wolframite-type ScNbO4 (space group P2/c) was studied in PET-OMAD-S (machine-learned potential), where its lowest zone-center optical phonon frequency (negative if imaginary) equals 133.4 cm⁻¹, its mean linear thermal expansivity at 300 K equals 4.161 ×10⁻⁶ K⁻¹, its Grüneisen γ(300 K) equals 0.744, its constant-pressure heat capacity (Cp) at 300 K equals 114.12 J/(mol K) and its entropy at 298.15 K equals 105.96 J/(mol K).
Within r²SCAN, In3BP4 (space group P-4m2) is found to have a lowest zone-center optical phonon frequency (negative if imaginary) of 53.27 cm⁻¹, a mean linear thermal expansivity at 300 K of 6.641 ×10⁻⁶ K⁻¹, a Grüneisen γ(300 K) of 0.951, a constant-pressure heat capacity (Cp) at 300 K of 175.44 J/(mol K) and an entropy at 298.15 K of 222.72 J/(mol K).
Within PET-OMAD-S (machine-learned potential), Sc2IrCu intermetallic (space group Fm-3m) is found to have a lowest zone-center optical phonon frequency (negative if imaginary) of 104.0 cm⁻¹, a mean linear thermal expansivity at 300 K of 11.21 ×10⁻⁶ K⁻¹, a Grüneisen γ(300 K) of 1.814, a constant-pressure heat capacity (Cp) at 300 K of 95.84 J/(mol K) and an entropy at 298.15 K of 139.96 J/(mol K).
Within PET-OMAD-S (machine-learned potential), RuAsSe (space group P2_1/c) is found to have a lowest zone-center optical phonon frequency (negative if imaginary) of 107.8 cm⁻¹, a mean linear thermal expansivity at 300 K of 7.057 ×10⁻⁶ K⁻¹, a Grüneisen γ(300 K) of 1.370, a constant-pressure heat capacity (Cp) at 300 K of 69.30 J/(mol K) and an entropy at 298.15 K of 82.14 J/(mol K).
Within r²SCAN, the barium mercury germanide Ba2HgGe (space group Fm-3m) is found to have a lowest zone-center optical phonon frequency (negative if imaginary) of 52.59 cm⁻¹, a mean linear thermal expansivity at 300 K of 17.28 ×10⁻⁶ K⁻¹, a Grüneisen γ(300 K) of 1.347, a constant-pressure heat capacity (Cp) at 300 K of 101.28 J/(mol K) and an entropy at 298.15 K of 220.08 J/(mol K).
SnGe2SiO8 (space group C2/m) was studied in GGA-PBEsol, where its lowest zone-center optical phonon frequency (negative if imaginary) equals 155.3 cm⁻¹, its average ε∞ equals 4.229, its mean linear thermal expansivity at 300 K equals 5.390 ×10⁻⁶ K⁻¹, its Grüneisen γ(300 K) equals 1.215, its constant-pressure heat capacity (Cp) at 300 K equals 206.3 J/(mol K) and its entropy at 298.15 K equals 166.4 J/(mol K).
Within PET-OMAD-S (machine-learned potential), cubic potassium tantalate (KTaO3) (initial structure: P4mm) is found to have a lowest zone-center optical phonon frequency (negative if imaginary) of 107.3 cm⁻¹, a mean linear thermal expansivity at 300 K of 6.914 ×10⁻⁶ K⁻¹, a Grüneisen γ(300 K) of 1.503, a constant-pressure heat capacity (Cp) at 300 K of 102.50 J/(mol K) and an entropy at 298.15 K of 111.90 J/(mol K). Experiment gives it a linear thermal expansion coefficient of 6.7 10⁻⁶/K (cubic perovskite, single crystal), a Grüneisen parameter of 1.4 (cubic perovskite, 298 K) and a heat capacity of 100 J/(mol K) (powder, 303.15 K, differential scanning calorimetry).
Within PET-OMAD-S (machine-learned potential), GaAl5P6 (space group Pmm2) is found to have a lowest zone-center optical phonon frequency (negative if imaginary) of 78.14 cm⁻¹, a mean linear thermal expansivity at 300 K of 2.775 ×10⁻⁶ K⁻¹, a Grüneisen γ(300 K) of 0.402, a constant-pressure heat capacity (Cp) at 300 K of 251.3 J/(mol K) and an entropy at 298.15 K of 274.1 J/(mol K).